DFT results

| formula | space group | system | method | remark | result | observed |
|---|---|---|---|---|---|---|
| MgHg₂SSe₂ | Cmc2₁, orthorhombic | - | PET-OMat-S (machine-learned potential) | - | minimum optical phonon frequency ω_min at the Γ point (imaginary modes negative) 23.15 cm⁻¹; average lattice thermal conductivity at 300 K 0.597 W m⁻¹ K⁻¹; isotopically pure lattice thermal conductivity κ_pure at 300 K, averaged over x, y and z 0.600 W m⁻¹ K⁻¹ | - |
| Sc₃PtAl₃Sn₂ | P6̄2m, hexagonal | - | r2SCAN | - | position of the reflectivity dip 440 nm; reflectivity at the dip 45 % | - |
| MoMn₅Co₆ | Immm, orthorhombic | - | r2SCAN | - | intraband plasma frequency 3.03 eV; rms Fermi velocity ⟨v_F²⟩^(1/2) 2.93 ×10⁵ m/s; product of electrical resistivity ρ and carrier mean free path λ 16.9 ×10⁻¹⁶ Ω m²; ħω_p,min 2.90 eV; maximum plasma frequency 3.22 eV; ρ × λ (best axis) 14.2 ×10⁻¹⁶ Ω m² | - |
| Eu₂BN₂Cl | R3̄m, rhombohedral | - | r2SCAN | - | onset of interband transitions 0.93 eV; percentage of solar radiation absorbed by an opaque slab 82 %; VLT (10 nm film) 77 %; hyperbolic window width 0.00 eV; mean ε2 over 800–2500 nm (interband only, no Drude term) 2.2 | - |
| Ba₂Ag₂SeS₂ | C2/m, monoclinic | - | r²SCAN+rVV10 and r²SCAN | - | αe 1.01; polaron binding energy for electrons 27 meV; effective mass of the electron polaron 0.38 m_e; Frohlich coupling strength for holes 1.71; binding energy of the hole polaron 46 meV; h⁺ polaron eff. mass 1.2 m_e | - |
| Sn₃(PO₄)F₃ | R3, rhombohedral | - | GW (G0W0 from r²SCAN) | - | computed Eg (direct) 6.27 eV; spectral weight of the quasiparticle peak at the VBM 0.80; Z factor at the conduction band edge 0.83; computed band gap including spin-orbit coupling 6.16 eV; computed minimum direct band gap with spin-orbit coupling 6.21 eV | band gap = 4.31 eV (powder, 295 K, diffuse reflectance), optical gap = 4.31 eV (at room temperature, by diffuse reflectance, on a powder) |
| Rb₃TbSb₂Te₆ | C2/m, monoclinic | - | r²SCAN+rVV10 | - | hole effective mass along [100] 0.43 m_e; hole effective mass along b 0.45 m_e; mh* (⊥ ab plane) 42 m_e | - |
| ScTiNO2 | I212121 | - | TM | - | E_form -2.66 eV/atom | - |
| Li2GaAlSe4 | I-4 | at 600 K | r2SCAN | - | phonon frequency below which 50% of the heat is carried for a grain size of 100 nm 50 cm⁻¹; phonon frequency below which 90% of the heat is carried for a grain size of 100 nm 106 cm⁻¹ | - |
| Y₂N | P3̄m1, trigonal | - | vdW-DF-cx | - | E_form -1.20 eV/atom | - |
| Sc2BiSbS6 | Cm | on the lattice of Sc2BiSbSe6 | rVV10 | - | hole conductivity effective mass (directional harmonic mean) 0.827 m_e | - |
| InGa₂Sn₂ | P4/mbm, tetragonal | - | r2SCAN | - | 4p-projected electron count per Ga site in the occupied bands 1.7; Ga 4p-band center vs. EF (occupied states) -4.10 eV; 5s-projected electron count per Sn site in the occupied bands 1.4; Sn 5s-band center vs. EF (occupied states) -6.74 eV; 5p-projected electron count per Sn site in the occupied bands 2.4; Sn 5p-band center vs. EF (occupied states) -3.48 eV | - |
| Zr₃NbC₄ | R3̄m, rhombohedral | - | r2SCAN | - | G-modulus 187 GPa; Young's modulus E 449 GPa | - |
| TiFeRuSi | F4̄3m, cubic | (111)-oriented surface, no spin | r2SCAN | may be polar | surface energy 3.29 J/m^2 | - |
| HfV₂F₈ | C2/m, monoclinic | - | r²SCAN+U | - | maximum sphere-projected spin moment 2.26 μ_B | - |
| BaCdSbI | R3̄m, rhombohedral | recoil-free γ-ray resonance absorption by antimony-121 | r²SCAN+rVV10 | - | δ(Sb) relative to InSb 0.83 mm/s; quadrupolar coupling constant at the Sb nucleus 3.21 mm/s; Sb-site Vzz -7.32 ×10²¹ V/m²; η of the EFG at Sb 0.00 | - |
| fluorite-type PtAl2 | Fm-3m | +3.38% shear strain between [001] and [110] | HSE06 | - | minimum optical phonon frequency ω_min at the Γ point (imaginary modes negative) 228.1 cm⁻¹ | - |
| MgYAu₂ | Fm3̄m, cubic | - | SCAN | - | atomic volume 20.1 Å3/atom | - |
| AlTaO₄ (aluminium tantalate) | I4₁md, tetragonal | vacancy on the Ta sublattice | r²SCAN with HSE06 band edges | further charges may be stable | zero-phonon line for hole capture in charge state -4 2.29 eV; reorganisation energy λ for hole capture by a centre of charge -4 1.04 eV; mean phonon energy Eph for capture of a hole by the -4 charge state 60 meV; lower bound on the electron–phonon coupling strength (Huang–Rhys S) for hole capture at defect charge -4 17.4; classical barrier height Eb for nonradiative h⁺ capture at q = -4 0.37 eV; luminescence peak if a centre of charge -4 captures a hole radiatively 1.25 eV | - |
| Ag₂SiS₃ | Cmc2₁, orthorhombic | - | r2SCAN | - | C44 11.0 GPa; C55 16.2 GPa; C66 15.0 GPa | - |
| Ni₂FeO₄ | Fd3̄m, cubic | - | r²SCAN+U | - | logarithmic volume derivative of the magnetic moment 0.45; hydrostatic bulk modulus 194 GPa | - |
| Cu₄TiSe₄ | I4̄2m, tetragonal | - | r2SCAN | - | gravimetric heat capacity at constant volume (298 K) 0.343 kJ/(kg K) | - |
| Cd₂ZnSe₂S | Cmc2₁, orthorhombic | vacancy on the Zn sublattice | DD-RSH-CAM | further charges may be stable | (0/−2) charge transition level above the VBM 1.17 eV; (0/−2) charge transition level below the CBM 1.42 eV | - |
| Sr2InHfO6 | P21/c | - | r2SCAN | - | average on-site force constant of Sr 85 N/m; average on-site force constant of In 240 N/m; average on-site force constant of Hf 217 N/m; average on-site force constant of O 143 N/m | - |